DFT results

La4AgGa (space group P4/mcc), neutral Ga-on-La antisite, 24-atom cell, from the pure elements
functional: SevenNet-0 (machine-learned potential)
remark: doubtful: it relaxed to a cell whose proportions differ from the given one's by over 8%
ΔE$_f$: -0.36 eV

RbYSSe (space group R3m)
functional: PBEsol
hole eff. mass (directional harmonic avg.): 0.484 m₀

Cs2PdI2Cl4 (space group I4/mmm)
functional: r2SCAN+rVV10
average volume per atom: 32.0 Å³/atom
observed: volume 33.15 Å³/atom (diffraction)

Zr3MnN (space group Cmcm)
functional: r2SCAN
largest spin magnetic moment in an atom-centered sphere: 3.66 μB

HfMnRh$_6$ (space group #123)
functional: r2SCAN
avg. Bader vol. (Hf): 11.5 Å^3
avg. Bader vol. (Mn): 10.0 Å^3
avg. Bader vol. (Rh): 15.6 Å^3

Cs3Ga3C16 (space group P6/mmm), (0001) surface
functional: r2SCAN+rVV10
E$_{surf}$: 0.30 J/m^2

amorphous 41.3B$_2$O$_3$·24Y$_2$O$_3$·19.8MgO·14.9TiO$_2$
functional: r2SCAN+rVV10
remark: a learned potential made the glass
dens.: 3.576 g/cm³
E: 82.593 GPa
⟨CN_cation⟩: 4.708
average bond distance: 1.937 angstrom
ΔE$_{form}$: -3.103 eV atom⁻¹

cubic CdTe(110)/tetragonal Sr$_3$Ti$_2$O$_7$(001) junction
functional: r2SCAN+rVV10 with HSE06 band edges
valence band offset ΔE$_v$ (positive if lower in Sr$_3$Ti$_2$O$_7$): 1.46 eV
conduction band offset ΔE$_c$ (positive if lower in Sr$_3$Ti$_2$O$_7$): -0.70 eV

SrAg$_2$In$_6$ (space group #123)
functional: r2SCAN
ε$_2$^inter(0.5 eV): 94
ε$_2$^inter(0.75 eV): 86
ε$_2$^inter(1 eV): 71
ε$_2$^inter(1.25 eV): 56
ε$_2$^inter(1.5 eV): 38
ε$_2$^inter(2 eV): 20

Zn$_2$Ga$_3$ (space group #12)
functional: r2SCAN
zz component of the Zn electric-field-gradient tensor in its principal axis system: 2.60 ×10²¹ V/m²
EFG asymmetry parameter η at the Zn site: 0.93
magnitude of the Zn quadrupole coupling constant: 7.66 MHz
Zn NQR frequency ν$_{NQR}$ (highest line): 2.05 MHz

AgAlSe$_2$ (silver aluminum diselenide) (space group #156), +1.5% uniaxial deformation along [1$\bar{1}$00]
functional: HSE06
cell parameter a: 3.759 angstrom
c-axis lattice parameter: 7.127 angstrom
crystallographic density D$_x$: 5.632 g/cm³
⟨d$_{NN}$⟩: 2.546 angstrom
minimum distance from Al to its nearest neighbors: 2.516 angstrom
distance from Al to its farthest first-shell neighbor: 2.664 angstrom
observed: unstrained AgAlSe2 (chalcopyrite, I-42d): density 5.07 g/cm³ (X-ray)

Sn$_3$VO$_5$ (space group #59)
functional: r2SCAN+U+rVV10
average volume per atom: 14.7 Å³/atom

AgMg$_2$GaTe$_4$ (space group #121)
functional: G0W0 with spin-orbit coupling
computed band-gap energy: 2.32 eV

SrLaN$_2$ (space group #12)
functional: r2SCAN
inverse volume compressibility: 46.2 GPa

ErAl$_2$Ge$_2$ (space group #164)
functional: r2SCAN
resistivity ρ at 300 K: 17.0 uOhm cm

Cd$_3$BeS$_4$(100) surface (space group #31)
functional: r2SCAN
E$_{surf}$: 0.44 J/m^2

CaLa4Mg (space group P4/mmm)
functional: r2SCAN
stiffness matrix element C$_{11}$: 42.6 GPa
stiffness matrix element C$_{12}$: 4.9 GPa
stiffness matrix element C$_{13}$: 21.3 GPa
stiffness matrix element C$_{33}$: 31.7 GPa
stiffness matrix element C$_{44}$: 25.0 GPa
stiffness matrix element C$_{66}$: 12.8 GPa

C$_{10}$H$_{14}$B$_2$Cl$_4$CuN$_2$O$_4$ (space group #2)
functional: r2SCAN+rVV10
closest Cu–Cl contact distance: 2.24 angstrom

Rb3K3MgCl8 (space group R-3m)
functional: HSE06
computed minimum vertical gap between the valence and conduction bands: 6.15 eV
computed band gap with SOC: 6.07 eV

Ti4Co3Pd (space group R-3m), neutral Co-on-Pd antisite, 32-atom cell
functional: LDA
N(E) within ~0.4 eV of E$_F$: 1.402 states/eV per atom
spin polarisation of the electronic states near the Fermi level: 0.93 %
net spin magnetization integrated over the cell: 2.659 μB
maximum local spin moment: 0.369 μB

CoNi$_4$GeTe$_2$ (space group #166), double counting: fixed, kelvin: 600
functional: r2SCAN+DMFT at 600 K with a fixed double counting, paramagnetic
energy gap from paramagnetic DMFT: 0.0 eV

Ca2FeRu3Si2P2 (space group Ima2)
functional: PET-OMat-S (machine-learned potential)
aggregate shear-wave velocity V$_S$: 3.632 km s⁻¹
Debye temperature derived from elastic moduli: 473.6 K

Zn$_8$S$_5$SeTe$_2$ (space group #156), neutral Zn-site vacancy (site 3 of 8), 48-atom supercell
functional: PBEsol
remark: doubtful
net spin magnetization integrated over the cell: 0.460 μB
maximum local spin moment: 0.048 μB

WMnCo (space group #74)
functional: r2SCAN
ε$_2$^inter(3 eV): 25
ε$_2$^inter(5 eV): 12